[DFT-HSE06] CuP2TeO8 (P21/m, no. 11): calculated minimum vertical gap between the valence and conduction bands = 4.14 eV, calculated E_gap with SO coupling = 4.07 eV
[DFT-HSE06] C12H18N8O2 (P-1): calculated minimum vertical gap between the valence and conduction bands = 5.11 eV, calculated E_gap with SO coupling = 5.06 eV
[DFT-HSE06] CaF2 (P42/mnm, no. 136): calculated minimum vertical gap between the valence and conduction bands = 8.98 eV, calculated E_gap with SO coupling = 8.98 eV; vs lab value: CaF2 (Fm-3m): band gap = 11.6 eV; CaF2 (fluorite, Fm-3m): smallest direct gap = 11.7 eV (single crystal, Γ15-Γ1 interband transition, above exciton peak, reflection spectra)
[DFT-HSE06] Bi2(SO4)3 (C2/c, no. 15): calculated minimum vertical gap between the valence and conduction bands = 6.05 eV, calculated E_gap with SO coupling = 4.87 eV
[DFT-HSE06] CaAl2H8 (P21/c): calculated minimum vertical gap between the valence and conduction bands = 4.16 eV, mass per unit volume = 1.57 g cm⁻³, decomposition energy (negative if stable) = 29 meV per atom
[HSE06+D3] CaCl2-type CaBr2 (Pnnm, no. 58): calculated minimum vertical gap between the valence and conduction bands = 5.87 eV
[DFT-HSE06] β-MgMoO4: calculated minimum vertical gap between the valence and conduction bands = 5.43 eV; vs lab value: band gap = 4.97 eV (single crystal, optical absorption edge)
[DFT-HSE06] PdSe1−xSx (x = 0.5) (P42/m, no. 84), disordered solid solution: calculated minimum vertical gap between the valence and conduction bands = 0.87 eV
[DFT-r2SCAN] NaIn2F7 (Cmmm): calculated minimum vertical gap between the valence and conduction bands = 4.72 eV
[DFT-HSE06] C24H30N8O6S2 (P-1, no. 2): calculated minimum vertical gap between the valence and conduction bands = 2.39 eV, calculated E_gap with SO coupling = 2.39 eV
[DFT-HSE06] Cu2GeTe2Se (Cmc21, no. 36): calculated minimum vertical gap between the valence and conduction bands = 0.55 eV, calculated E_gap with SO coupling = 0.27 eV
[DFT-HSE06] KYHgSe3 (Cmcm, no. 63): calculated minimum vertical gap between the valence and conduction bands = 2.21 eV, calculated E_gap with SO coupling = 2.10 eV, calculated smallest same-k valence-to-conduction gap with SOC = 2.10 eV